## Li (Im-3m): Heat absorbed when the low-temperature close-packed (martensitic) phase of Li reverts completely to bcc at ambient pressure, H(bcc) - H(close-packed); positive means the close-packed phase lies lower. Approximate, as it rests on an assumed transformed fraction. The source calls the phase hcp; later work finds faulted 9R stacking
Experimental results
value: 14 cal/mol

## Co (Fm-3m): Enthalpy released when cobalt transforms from fcc to hcp on cooling through the martensitic transition, averaged over single crystals. Given as a magnitude; positive means that fcc lies above hcp
Experimental results
value: 84 cal/mol